SrRuO3 (Pnma): theory against experiment

### Young's modulus
| source | value | notes |
|---|---|---|
| DFT (r2SCAN) | 205 GPa | calculated |
| DFT (PBEsol) | 202 GPa | calculated |
| expt. | 161 GPa | sound velocities |

### Density
| source | value | notes |
|---|---|---|
| DFT (PBEsol) | 6.627 g/cm³ | calculated |
| DFT (PBE) | 6.33 g/cm³ | calculated |
| DFT (r2SCAN) | 6.48 g/cm³ | calculated |
| expt. | 6.484 g/cm³ | orthorhombic |
| expt. | 6518 kg/m³, or 6.518 g/cm³ | orthorhombic perovskite |

### Band gap
| source | value | notes |
|---|---|---|
| vdW-DF-cx | 0.00 eV | calculated |
| DFT (PBEsol) | 0.00 eV | calculated |
| DFT (r2SCAN) | 0.00 eV | calculated |
| TPSS | 0.00 eV | calculated |
| DFT (PBE) | 0.00 eV | calculated |
| hybrid DFT (HSE06) | 0.00 eV | calculated |
| PBE+rVV10L | 0.00 eV | calculated |
| PBEsol+DMFT | 0.00 eV | calculated |
| TM | 0.00 eV | calculated |
| DFT-LDA | 0.00 eV | calculated |
| rMS-RPBEl | 0.00 eV | calculated |
| PBE+D2 | 0.00 eV | calculated |
| WC | 0.00 eV | calculated |
| HSE03 | 0.00 eV | calculated |
| expt. | 0 eV | a metal, no gap |